DFT results

TcCoAl [I4mm, #107] was studied in r²SCAN, where its shear modulus equals 94 GPa and its Young modulus equals 246 GPa.

pyrochlore Ca2Ir2O7 was studied in r²SCAN, where its shear modulus equals 89 GPa.

Hf5Al3C [P63/mcm, #193] was studied in r²SCAN, where its shear modulus equals 83 GPa and its Young modulus equals 204 GPa.

Within r²SCAN, Sc3AlO [Pm-3m, #221] is found to have a shear modulus of 71 GPa and a Young modulus of 174 GPa.

C14H20CoSi2 [P21] was studied in r²SCAN+rVV10, where its shear modulus equals 5.9 GPa, its Young modulus equals 15.0 GPa, its lateral contraction ratio ν equals 0.26, its density equals 1.45 g cm⁻³, its bulk modulus equals 10.5 GPa and its universal elastic anisotropy index equals 0.70.

Within r²SCAN, Sr2IrO4 [I4/mmm, #139] is found to have a shear modulus of 68.2 GPa, a Young modulus of 177 GPa, a lateral contraction ratio ν of 0.30, a density of 7.40 g cm⁻³, a bulk modulus of 148 GPa and a universal elastic anisotropy index of 0.41. When Sr2IrO4 (I41/acd) is measured, the bulk modulus is 162 GPa (20 K, synchrotron powder XRD in a diamond anvil cell with helium).

CaBi2O4 [C2/m, #12] was studied in r²SCAN+rVV10, where its shear modulus equals 32.0 GPa, its Young modulus equals 80.6 GPa, its lateral contraction ratio ν equals 0.26, its density equals 7.33 g cm⁻³, its bulk modulus equals 51.3 GPa and its universal elastic anisotropy index equals 1.3.

PdAu3 [I4/mmm] was studied in r²SCAN+rVV10, where its shear modulus equals 32 GPa and its Young modulus equals 91 GPa.